Calculated properties

When RhInSn3 (C2/m) is calculated with r²SCAN, the convex hull distance ΔE_hull is 125 meV/atom, the cohesive energy is 3.70 eV per atom, the total density of states (TDOS) at EF is 0.33 per eV per atom, the bare electronic specific heat coefficient γ is 3.90 mJ/(mol K²), the density is 8.07 g/cm3 and the DFT+SOC formation energy is -0.172 eV per atom.

When S8 Sc1 Ti4 (R3̄m) is calculated with r²SCAN, the convex hull distance ΔE_hull is 7 meV/atom, the cohesive energy is 5.28 eV per atom, the total density of states (TDOS) at EF is 0.49 per eV per atom, the bare electronic specific heat coefficient γ is 14.8 mJ/(mol K²) and the density is 3.32 g/cm3.

When B4 Ba5 O14 Te1 (P4/mnc) is calculated with r²SCAN, the heat capacity at constant volume (50 K) is 108 J/(mol K), the heat capacity at constant volume (100 K) is 216 J/(mol K), the heat capacity at constant volume (200 K) is 343 J/(mol K), the heat capacity at constant volume (298 K) is 418 J/(mol K), the heat capacity at constant volume (600 K) is 526 J/(mol K) and the heat capacity at constant volume (1000 K) is 566 J/(mol K).

We ran r²SCAN on As1 Bi1 Ca1 Mg2 (P3m1) and found that its min. optical phonon freq. at Γ (imag. as negative) is 83.95 cm-1, its orientation-averaged linear thermal expansion coefficient αL(300 K) is 14.27 ppm/°C, its α⊥c(300 K) is 12.92 ppm/°C, its c-axis coefficient of thermal expansion (CTE) at 300 K is 16.97 ppm/°C, its macroscopic Grüneisen parameter at 300 K is 1.333 and its Cp (300 K) is 119.70 J/(mol K).

When C1 In1 Sc2 Ti1 (P4/mmm) is calculated with r²SCAN, the convex hull distance ΔE_hull is 32 meV/atom, the cohesive energy is 5.27 eV per atom, the total density of states (TDOS) at EF is 0.42 per eV per atom, the bare electronic specific heat coefficient γ is 4.95 mJ/(mol K²) and the density is 5.04 g/cm3.

When B1 F4 H3 O1 (P1̄) is calculated with r2SCAN+rVV10, the vibrational contribution to the entropy at 50 K is 15.3 J/(mol K), the vibrational contribution to the entropy at 100 K is 43.2 J/(mol K), the vibrational contribution to the entropy at 200 K is 94.5 J/(mol K), the vibrational contribution to the entropy at 298 K is 137.7 J/(mol K), the vibrational contribution to the entropy at 600 K is 237.6 J/(mol K) and the vibrational contribution to the entropy at 1000 K is 327.6 J/(mol K).

When orthorhombic InVO₄ is calculated with r²SCAN, the mean atomic volume Vat (T = 300 K) is 13.67 A^3/atom, the density at 300 K is 4.65 g/cm3, the bulk modulus without zero-point or thermal effects is 81 GPa, the bulk modulus K at T = 0 K is 80 GPa, the bulk modulus K at T = 300 K is 79 GPa and the isobaric heat capacity at 300 K is 110.4 J/(mol K). In the lab, it shows a volume of 13.53 Å³/atom (diffraction) and a bulk modulus of 69 GPa (CrVO4-type). In the lab, InVO4 (phase not stated) shows a density of 4.61 g/cm³ (crystalline phase).

We ran r2SCAN+rVV10, quasi-harmonic to first order, at constant pressure, with the electrons' part, if any on Cs4 O7 V2 (C2/m) and found that its heat capacity at constant pressure at 300 K (r2SCAN) is 274 J/(mol K).

When La8CoIrPd2 (P2/m) is calculated with r²SCAN, the convex hull distance ΔE_hull is 80 meV/atom, the cohesive energy is 4.70 eV per atom, the total density of states (TDOS) at EF is 0.78 per eV per atom, the bare electronic specific heat coefficient γ is 22.2 mJ/(mol K²), the density is 6.87 g/cm3 and the DFT+SOC formation energy is -0.400 eV per atom.

We ran r²SCAN on Al2 Pd7 Zr1 (I4/mmm) and found that its convex hull distance ΔE_hull is 89 meV/atom, its cohesive energy is 4.90 eV per atom, its total density of states (TDOS) at EF is 0.35 per eV per atom, its bare electronic specific heat coefficient γ is 8.2 mJ/(mol K²) and its density is 9.22 g/cm3.

We ran PBEsol+DMFT on Nb2CO2 (R-3m) and found that its coefficient of the T-linear term in the electronic heat capacity is 2.555 mJ/(mol K²).

When AuGa₂ alloyed with Cu at 2 of 7 Au positions and Bi at 6 of 14 Ga positions is calculated with r²SCAN (remark: it fails the test of stability), the volume change vs. the unreacted elements is -0.90 %, the formation enthalpy is -0.0328 eV/atom and the energy above competing phases is 0.1114 eV/atom.

When Li2 Pa1 Se4 Ti1 (P2/m) is calculated with r²SCAN, the convex hull distance ΔE_hull is 0.0 meV/atom, the cohesive energy is 4.53 eV per atom, the total density of states (TDOS) at EF is 0.04 per eV per atom, the bare electronic specific heat coefficient γ is 0.72 mJ/(mol K²), the density is 5.88 g/cm3 and the DFT+SOC formation energy is -1.491 eV per atom.

We ran r²SCAN on Pd2 Sr3 Zn3 (Cmcm) and found that its convex hull distance ΔE_hull is 3 meV/atom, its cohesive energy is 2.73 eV per atom, its total density of states (TDOS) at EF is 0.50 per eV per atom, its bare electronic specific heat coefficient γ is 9.52 mJ/(mol K²) and its density is 5.60 g/cm3.

When pyrochlore Cd₂Ru₂O₇ is calculated with r²SCAN, the vibrational contribution to the entropy at 50 K is 19 J/(mol K), the vibrational contribution to the entropy at 100 K is 66 J/(mol K), the vibrational contribution to the entropy at 200 K is 162 J/(mol K), the vibrational contribution to the entropy at 298 K is 241 J/(mol K), the vibrational contribution to the entropy at 600 K is 408 J/(mol K) and the vibrational contribution to the entropy at 1000 K is 542 J/(mol K).

When monoclinic FePO₄·2H₂O is calculated with r2SCAN+U, the vibrational contribution to the entropy at 50 K is 8 J/(mol K), the vibrational contribution to the entropy at 100 K is 34 J/(mol K), the vibrational contribution to the entropy at 200 K is 95 J/(mol K), the vibrational contribution to the entropy at 298 K is 151 J/(mol K), the vibrational contribution to the entropy at 600 K is 288 J/(mol K) and the vibrational contribution to the entropy at 1000 K is 409 J/(mol K). Experiment gives FePO4(H2O)2 (strengite, Pbca) a standard entropy of 171.3 J/(mol K) (298 K).

When SrMgNi4 (F-43m) is calculated with r²SCAN, the convex hull distance ΔE_hull is 121 meV/atom, the cohesive energy is 3.67 eV per atom, the total density of states (TDOS) at EF is 0.70 per eV per atom, the bare electronic specific heat coefficient γ is 9.84 mJ/(mol K²) and the density is 6.46 g/cm3.

When Cr7Te8 (C2/m) is calculated with r²SCAN, the convex hull distance ΔE_hull is 6 meV/atom, the cohesive energy is 3.26 eV per atom, the total density of states (TDOS) at EF is 0.33 per eV per atom, the bare electronic specific heat coefficient γ is 11.7 mJ/(mol K²), the density is 6.28 g/cm3 and the DFT+SOC formation energy is -0.417 eV per atom.

We ran PBEsol+DMFT on 1T-NbS₂ and found that its coefficient of the T-linear term in the electronic heat capacity is 4.416 mJ/(mol K²). Experimentally, NbS2 (phase not stated) has a Sommerfeld coefficient of 10.71 mJ/(mol K²).

We ran PET-OMAD-S (machine-learned potential) on As1 Hg1 In1 Se1 (R3m) and found that its min. optical phonon freq. at Γ (imag. as negative) is 26.55 cm-1, its orientation-averaged linear thermal expansion coefficient αL(300 K) is 5.245 ppm/°C, its macroscopic Grüneisen parameter at 300 K is 0.577, its Cp (300 K) is 96.40 J/(mol K) and its 298.15 K entropy is 178.40 J/(mol K).

When F7 Sm1 Zr1 (P2₁) is calculated with r²SCAN, the heat capacity at constant volume (50 K) is 47.7 J/(mol K), the heat capacity at constant volume (100 K) is 107.1 J/(mol K), the heat capacity at constant volume (200 K) is 166.5 J/(mol K), the heat capacity at constant volume (298 K) is 191.7 J/(mol K), the heat capacity at constant volume (600 K) is 215.1 J/(mol K) and the heat capacity at constant volume (1000 K) is 221.4 J/(mol K).

We ran r²SCAN on Al3 Fe3 Mn2 (Immm) and found that its convex hull distance ΔE_hull is 63 meV/atom, its cohesive energy is 4.10 eV per atom, its total density of states (TDOS) at EF is 0.48 per eV per atom, its bare electronic specific heat coefficient γ is 9.12 mJ/(mol K²) and its density is 5.66 g/cm3.

When Cu2V7S12 (P-1) is calculated with r²SCAN, the convex hull distance ΔE_hull is 45 meV/atom, the cohesive energy is 4.68 eV per atom, the total density of states (TDOS) at EF is 0.20 per eV per atom, the bare electronic specific heat coefficient γ is 10.1 mJ/(mol K²) and the density is 4.15 g/cm3.

When Mg2 Pt3 Zr1 (P3̄m1) is calculated with r²SCAN, the convex hull distance ΔE_hull is 36 meV/atom, the cohesive energy is 5.33 eV per atom, the total density of states (TDOS) at EF is 0.47 per eV per atom, the bare electronic specific heat coefficient γ is 6.60 mJ/(mol K²), the density is 11.92 g/cm3 and the DFT+SOC formation energy is -0.940 eV per atom.

When Mg1 Pd1 Rh1 Sc1 (F4̄3m) is calculated with r²SCAN, the convex hull distance ΔE_hull is 52 meV/atom, the cohesive energy is 4.66 eV per atom, the total density of states (TDOS) at EF is 0.46 per eV per atom, the bare electronic specific heat coefficient γ is 4.32 mJ/(mol K²) and the density is 7.17 g/cm3.

When Ac3 Cs3 Se8 Th1 (R3̄m) is calculated with r2SCAN+rVV10, the heat capacity at constant volume (50 K) is 204 J/(mol K), the heat capacity at constant volume (100 K) is 312 J/(mol K), the heat capacity at constant volume (200 K) is 357 J/(mol K), the heat capacity at constant volume (298 K) is 366 J/(mol K), the heat capacity at constant volume (600 K) is 372 J/(mol K) and the heat capacity at constant volume (1000 K) is 374 J/(mol K).

We ran r²SCAN on B4 Co4 Nb1 Y1 (P4/mmm) and found that its convex hull distance ΔE_hull is 42 meV/atom, its cohesive energy is 5.89 eV per atom, its total density of states (TDOS) at EF is 0.59 per eV per atom, its bare electronic specific heat coefficient γ is 14.0 mJ/(mol K²) and its density is 7.21 g/cm3.

When CsAuAmSe3 (Cmcm) is calculated with r2SCAN+rVV10, the convex hull distance ΔE_hull is 35 meV/atom, the cohesive energy is 3.76 eV per atom, the total density of states (TDOS) at EF is 0.39 per eV per atom, the bare electronic specific heat coefficient γ is 5.46 mJ/(mol K²), the density is 7.54 g/cm3 and the DFT+SOC formation energy is -1.230 eV per atom.

We ran PBEsol+DMFT on Ru1 Sc1 Zn1 Zr1 (F4̄3m) and found that its coefficient of the T-linear term in the electronic heat capacity is 7.372 mJ/(mol K²).

We ran PBEsol+DMFT on Fe4 Ga1 Ti3 (P4/mmm) and found that its coefficient of the T-linear term in the electronic heat capacity is 11.624 mJ/(mol K²).

We ran r²SCAN on Al1 Fe1 Sc1 (Imma) and found that its convex hull distance ΔE_hull is 4 meV/atom, its cohesive energy is 4.46 eV per atom, its total density of states (TDOS) at EF is 0.69 per eV per atom, its bare electronic specific heat coefficient γ is 4.86 mJ/(mol K²) and its density is 4.37 g/cm3.

We ran r²SCAN on Ir2B (Fdd2) and found that its convex hull distance ΔE_hull is 86 meV/atom, its cohesive energy is 6.93 eV per atom, its total density of states (TDOS) at EF is 0.84 per eV per atom, its bare electronic specific heat coefficient γ is 5.97 mJ/(mol K²), its density is 17.94 g/cm3 and its DFT+SOC formation energy is -0.101 eV per atom.